With r2SCAN+rVV10, we obtain for C14H12BBrN2O2 (C2/m) a volume of 10.3 Å³/atom.
Calculations on WP2 (Cmc21) with PET-MAD-S 1.6 (machine-learned potential) yield a volume of 14.8 Å³/atom. Measurements on it find a volume of 14.64 Å³/atom (diffraction).
Calculations on TiMo2C3 (R-3m) with r2SCAN meta-GGA yield a volume of 10.1 Å³/atom.
Calculations on VRhAu (I4mm) with MACE-MPA-0 (machine-learned potential) yield a volume of 15.4 Å³/atom.
With r2SCAN meta-GGA, we obtain for BaPdPtGa5 (Imm2) a volume of 19.8 Å³/atom.
With r2SCAN meta-GGA, we obtain for La2MgTiO6 (P21/c) a volume of 12.2 Å³/atom. Experiment gives it a volume of 12.10 Å³/atom (diffraction).
With SOGGA11, we obtain for Ta6W5Ru (Immm) a volume of 17.0 Å³/atom.
With r2SCAN+U, we obtain for CaFeF5 (P21/c) a volume of 14.2 Å³/atom. When it is measured, the volume is 14.11 Å³/atom (diffraction).
Calculations on Eu6PoO12 (R-3) with r2SCAN meta-GGA yield a volume of 14.7 Å³/atom.
Calculations on Nb4AlC2P (P-6m2) with r2SCAN meta-GGA yield a volume of 14.2 Å³/atom.
Calculations on ZrP2 (zirconium diphosphide) (P6/mmm) with CHGNet 0.3.0 (machine-learned potential) yield a volume of 16.0 Å³/atom. In experiments on ZrP2 (Pnma), the volume is 16.69 Å³/atom (diffraction).
Calculations on C6H8O4 (P1) with HSE06+D3 yield a volume of 8.7 Å³/atom. In experiments on it, the volume is 9.21 Å³/atom (293 K, diffraction).